## La₂MgO₄ (space group No. 64)
r²SCAN results
K0: 129 GPa

## ZrTe₂(0001) (P3̄m1) contact on RbTmO₂(0001) (R3̄m)
r2SCAN+rVV10 with HSE06 band edges results
remark: this method failed a lab check: a barrier's change between two metals on one substrate; 4f levels left out
electron barrier height: 4.34 eV
hole barrier height: 0.77 eV

## Cu₂MnGeS₄ (space group No. 121), (001) biaxial strain, ε = -1%
rVV10 results
magnetization M: 0.62 μ_B/atom

## CuSi₂P₃ (space group No. 44)
r2SCAN + spin-orbit coupling results
remark: The undoped crystal's own electrons and holes change the coefficient by 10 μV/K or more up to 10²⁰ per cm³ at 300 K, up to 10²⁰ at 600 K and up to 10²⁰ at 900 K, and the second set's often at heavier doping and lower temperature too. Those values, of which some even have their sign reversed, hang on the overlap, and on giving electrons and holes the same relaxation time. r2SCAN can close a real gap. HSE06 gives these bands a gap of 0.27 eV
c-axis Seebeck coefficient αc (undoped, T = 300 K): 84 uV/K
c-axis Seebeck coefficient αc (undoped, T = 600 K): 60 uV/K
c-axis Seebeck coefficient αc (undoped, T = 900 K): 0 uV/K

## Rb₃Ac₂PuTe₆ (space group No. 12)
r2SCAN+rVV10 results
avg. Bader vol. (Rb): 30.4 Å^3
avg. Bader vol. (Ac): 27.8 Å^3
avg. Bader vol. (Pu): 24.1 Å^3
avg. Bader vol. (Te): 54.5 Å^3

## Li₆MoN₄ (space group No. 137)
r²SCAN results
Froehlich coupling parameter of the electron polaron: 2.00
polaron binding energy E_pol (electron): 174 meV
polaron mass for electrons: 2.9 m₀
αh: 1.96
E_bind of the hole polaron: 169 meV
h⁺ polaron eff. mass: 2.7 m₀

## Pb4SnSe2Te3 (space group R3m), at 1 GPa
MACE-MPA-0 (machine-learned potential) results
cell volume per atom: 32.0 Å^3/atom

## Zr₂Co (space group No. 71)
r²SCAN results
mean imaginary part of the interband dielectric function from 800 to 2500 nm: 40

## CaV₂O₆ (space group No. 12)
r²SCAN results
dNN(V–O): 1.66 Å
dNN(Ca–O): 2.31 Å

## SrCaGe (space group P4/nmm)
SevenNet-l3i5 (machine-learned potential) results
cell volume per atom: 32.2 Å^3/atom
observed: SrCaGe (Pnma): volume 30.77 Å³/atom (diffraction)

## Ni₅IrZn₄ (space group No. 123), 193Ir Mössbauer parameters
r²SCAN results
chemical isomer shift of Ir relative to iridium metal: 0.49 mm/s

## PtGe (space group P63/mmc)
r²SCAN results
PDOS(EF) of platinum 5d orbitals per eV per atom of Pt: 0.29
PDOS(EF) of germanium 4s orbitals per eV per atom of Ge: 0.096
PDOS(EF) of germanium 4p orbitals per eV per atom of Ge: 0.37

## TiCu2Al on diamond(001)
r2SCAN with HSE06 band edges results
remark: this method failed its lab check
electron barrier height: 4.34 eV
hole barrier height: 0.96 eV

## BaCa₂(PO₄)₂ (space group No. 148)
r²SCAN results
highest polar LO phonon frequency: 1118 1/cm

## ScCuAs₂ (space group No. 129)
r²SCAN results
interband part of Im ε(ω) at a photon energy of 0.5 eV: 27
interband part of Im ε(ω) at a photon energy of 0.75 eV: 26
interband part of Im ε(ω) at a photon energy of 1 eV: 17
interband part of Im ε(ω) at a photon energy of 1.25 eV: 19
interband part of Im ε(ω) at a photon energy of 1.5 eV: 22
interband part of Im ε(ω) at a photon energy of 2 eV: 18

## K₂Cr₄O₁₃ (space group No. 7)
r2SCAN shifted to the HSE06 gap results
n(0): 1.98
optical dielectric constant: 3.93
n(589 nm): 2.07
long-wavelength birefringence: 0.064
birefringence at 589 nm: 0.071
Abbe number (νd): 15

## K₂NaPu₃O₁₂ (space group No. 166)
r²SCAN results
magnetization M: 0.06 μ_B/atom

## ZnTiF₆ (space group No. 148), hole carriers
HSE06 + spin-orbit coupling results
S at carrier concentration 1e+18 cm⁻³ and T = 900 K: 879 uV/K
S at carrier concentration 1e+19 cm⁻³ and T = 900 K: 681 uV/K
S at carrier concentration 1e+20 cm⁻³ and T = 900 K: 482 uV/K
S at carrier concentration 1e+21 cm⁻³ and T = 900 K: 284 uV/K

## Y₁₀Rh₃Pd₂₇ (space group No. 87)
r²SCAN results
calculated density: 9.89 g/cm3
E_hull (compound itself excluded from the hull): 37 meV atom⁻¹
E_coh: 5.02 eV atom⁻¹
electronic density of states at the Fermi level N(EF): 0.61 per eV per atom

## Cs2CeIn2As4 (space group C2/m)
r2SCAN+rVV10 shifted to the HSE06 gap results
n(0): 3.01
optical dielectric constant: 9.09
n(589 nm): 3.48
long-wavelength birefringence: 0.452
birefringence at 589 nm: 0.744
lowest photon energy with direct absorption coefficient α_dir ≥ 1 μm⁻¹: 1.42 eV

## Sc₂Ag₃ (space group No. 139), 10 GPa
r²SCAN results
minimum optical phonon frequency ω_min at the Γ point (imaginary modes negative): 105.0 1/cm

## KAgFeCl₅ (space group No. 15)
r2SCAN+U+rVV10 results
magnetization M: 0.00 μ_B/atom

## NiRh2Pd (space group P4/mmm)
r²SCAN results
magnetic ordering (Curie) temperature: 825 K
magnetic transition temperature (MFA): 1180 K
θCW: 1170 K
total magnon bandwidth W_mag: 1100 meV

## YThPd₂ (space group No. 38)
r²SCAN results
PDOS(EF) of yttrium 4d orbitals per eV per atom of Y: 0.99
PDOS(EF) of thorium 6d orbitals per eV per atom of Th: 1.18
PDOS(EF) of thorium 5f orbitals per eV per atom of Th: 0.39
PDOS(EF) of palladium 4d orbitals per eV per atom of Pd: 0.11